{"compound": "YIr2B2C", "space_group": "I4/mmm", "method": "r²SCAN", "remark": "metallic, and in good metals electrons carry most of the heat", "electronic thermal conductivity LσT at 300 K (Wiedemann–Franz) [W m-1 K-1]": 50, "ratio of bulk to shear moduli (K/G)": 3.41, "vl [km s⁻¹]": 5.47, "shear sound velocity [km s⁻¹]": 2.51, "vm [km s⁻¹]": 2.83, "Debye temperature θD [K]": 363, "κL,min [W m-1 K-1]": 1.1}
{"compound": "TlSc3N2", "space_group": "P63/mmc", "method": "r²SCAN", "average volume per atom [Å³ per atom]": 15.2}
{"compound": "Hg2Ge2PAs3", "space_group": "C2", "system": "-1% (001) biaxial strain", "method": "GGA-PBEsol", "average volume per atom [Å³ per atom]": 24.1}
{"compound": "ReTcS4", "space_group": "P-1", "method": "r2SCAN + SOC", "valence-band spin-splitting energy [meV]": 0.00, "spin-splitting coefficient αVB [eV Å]": 0.00, "conduction-band spin splitting [meV]": 0.00, "spin-splitting coefficient αCB [eV Å]": 0.00}
{"compound": "YInTeSe", "space_group": "R3m", "method": "r2SCAN+rVV10", "remark": "without LO-TO splitting", "highest-frequency Γ mode without LO–TO splitting [1/cm]": 182}
{"compound": "amorphous C56H33B11 at 2.242 g/cm³", "method": "r2SCAN+rVV10", "remark": "a learned potential made the glass; the glass is under strong stress", "isochoric specific heat capacity from harmonic phonons at 500 K [J/(g K)]": 1.60, "isochoric specific heat capacity from harmonic phonons at 600 K [J/(g K)]": 1.84}
{"compound": "Cd5Hg3Se6Te2", "space_group": "R3m", "system": "-1.5% uniaxial deformation along [1-100]", "method": "HISS", "average volume per atom [Å³ per atom]": 29.9}
{"compound": "Ge", "system": "substitutional phosphorus (P_Ge)", "method": "HSE", "remark": "further charges may be stable", "donor level (0/+1) above Ev [eV]": 0.77, "donor level (0/+1) below Ec [eV]": 0.00, "lab value": "Ge (Fd-3m): defect level below the conduction band 0.012 eV (for P, shallow donor); Ge (diamond, Fd-3m): defect level below the conduction band 0.012 eV (for P, donor)"}
{"compound": "AgSc5S8", "space_group": "F-43m", "method": "r²SCAN", "static relative permittivity": 13.9}
{"compound": "Rb2RuBr4F2", "space_group": "C2/m", "method": "r2SCAN+rVV10 shifted to the HSE06 gap", "computed absorption threshold measured from the band-gap energy [eV]": 0.93, "photon energy at which the direct absorption coefficient reaches 10 μm⁻¹ [eV]": 3.34, "α_direct at λ = 589 nm [per μm]": 0.00, "theoretical maximum power conversion efficiency of a 0.5 μm thick solar cell from direct absorption [%]": 5.6}
{"compound": "CsFeO4", "space_group": "Pnma", "method": "r2SCAN+U", "electron effective mass [m₀]": 16.00}
{"compound": "Ca3Y3MgTe8", "space_group": "R-3m", "method": "r2SCAN+rVV10", "compression modulus [GPa]": 46}
{"compound": "Rb2NiBr4Cl2", "space_group": "I4/mmm", "method": "r2SCAN+U+rVV10", "real part of the dielectric constant at a wavelength of 633 nm": 2.4, "ε″(633 nm)": 0.76}
{"compound": "MgZn3TeS2Se", "space_group": "Amm2", "method": "DFT-LDA", "average volume per atom [Å³ per atom]": 22.4}
{"compound": "Zr2CoRu", "space_group": "P4/mmm", "method": "r²SCAN", "number of 4d electrons per zirconium atom in filled states": 3.0, "zirconium 4d band centre (filled states only, Fermi level at zero) [eV]": -2.56, "number of 3d electrons per cobalt atom in filled states": 7.7, "cobalt 3d band centre (filled states only, Fermi level at zero) [eV]": -2.39, "number of 4d electrons per ruthenium atom in filled states": 7.4, "ruthenium 4d band centre (filled states only, Fermi level at zero) [eV]": -2.68}
{"compound": "Hg", "space_group": "Fm-3m", "method": "r2SCAN+rVV10", "average volume per atom [Å³ per atom]": 24.7, "lab value": "Hg (P21/c): volume 45.13 Å³/atom (diffraction)"}
{"compound": "CrRh4", "space_group": "I4/m", "method": "r²SCAN", "reflection dip wavelength λ_dip [nm]": 500, "reflectance R(λ_dip) [%]": 72}
{"compound": "Ag2PbGeS4", "space_group": "Ama2", "method": "r²SCAN", "c-axis hole effective mass [m₀]": 0.64, "hole effective mass along the b axis [m₀]": 0.88, "a-axis hole mass mh,a [m₀]": 2.8}
{"compound": "AgSn2As3", "space_group": "Cc", "system": "at 600 K", "method": "r2SCAN+rVV10", "50% quantile of the κL-weighted phonon frequency distribution for a 100 nm grain size [1/cm]": 32, "90% quantile of the κL-weighted phonon frequency distribution for a 100 nm grain size [1/cm]": 96}
{"compound": "CuZnSn2Sb4", "space_group": "I-4", "system": "under 4.5 GPa pressure", "method": "r²SCAN", "wavenumber of the lowest-lying optical phonon at the Brillouin zone centre (negative if imaginary) [1/cm]": 44.08}
{"compound": "stannite Cu2CoSnSe4", "system": "zinc dopant on a copper site (Zn_Cu), 1 out of 8", "method": "HSE", "computed largest energy gap near the Fermi level [eV]": 0.847, "computed energy separation between the highest filled and lowest empty states [eV]": 0.000}
{"compound": "Li3CuB3O7", "space_group": "P-1", "method": "r²SCAN", "site magnetic moment (max.) [μ_B]": 0.68, "magnetisation μ0M [T]": 0.00, "E(lowest non-FM order) − E(FM) [meV per magnetic atom]": -26}
{"compound": "Ti8NiPd3", "space_group": "P4/mmm", "method": "r²SCAN", "Ti-3d N(EF) per eV per Ti atom": 0.62, "Ni-3d N(EF) per eV per Ni atom": 0.40, "Pd-4d N(EF) per eV per Pd atom": 0.21}
{"compound": "Sr3Ni7B2", "space_group": "R-3m", "method": "r²SCAN", "bare intraband plasma frequency ħω_p [eV]": 2.05, "minimum principal-axis bare plasma energy ħω_p,min [eV]": 1.75, "lowest plasmon energy [eV]": 10.78, "plasmonic quality factor −ε1/ε2 at 633 nm": 0.25, "solar absorptance at zero transmittance [%]": 43, "T_lum (film thickness 10 nm) [%]": 32}
{"compound": "Hf2ZrC3", "space_group": "P-3m1", "method": "r²SCAN", "average Bader charge of Hf [e]": 2.06, "average Bader charge of Zr [e]": 2.01, "average Bader charge of C [e]": -2.04}
{"compound": "Zn7Al", "space_group": "P-6m2", "method": "PET-MAD-S 1.6 (machine-learned potential)", "remark": "without LO-TO splitting", "highest-frequency Γ mode without LO–TO splitting [1/cm]": 326}
{"compound": "LiScPtSn", "space_group": "F-43m", "system": "+3% biaxial strain in the (001) plane, other dimensions held", "method": "MACE-MPA-0 (machine-learned potential)", "E(ε) − E(0) [meV atom⁻¹]": 20.75, "avg. in-plane stress (+ = tension) [GPa]": 5.919}
{"compound": "HfTiInC", "space_group": "P63mc", "method": "r²SCAN", "elastic constant C11 [GPa]": 294, "elastic constant C12 [GPa]": 67.8, "elastic constant C13 [GPa]": 61.3, "elastic constant C33 [GPa]": 260, "elastic constant C44 [GPa]": 90.2}
{"compound": "LaRhAg", "space_group": "Pmma", "method": "r²SCAN", "spectral width of the indefinite-permittivity range [eV]": 0.00, "average interband contribution to Im(ε) in the 800–2500 nm range": 28}
{"compound": "double perovskite Ca2NiWO6", "method": "r2SCAN+U", "average linear thermal expansion coefficient at 300 K from r2SCAN+U in the full quasi-harmonic approximation [ppm/K]": 9.6, "degree of cancellation of the positive thermal expansivity contribution by negative-γ phonon modes at T = 300 K (Hubbard-corrected r2SCAN) [%]": 0.00}
{"compound": "Gd3Cu2CmO8", "space_group": "P4mm", "method": "r²SCAN", "formation energy per atom [eV/atom]": -2.84}
{"compound": "Cu5NiSe8", "space_group": "F-43m", "method": "TM", "DOS within ~0.4 eV of EF [states/eV per atom]": 0.793}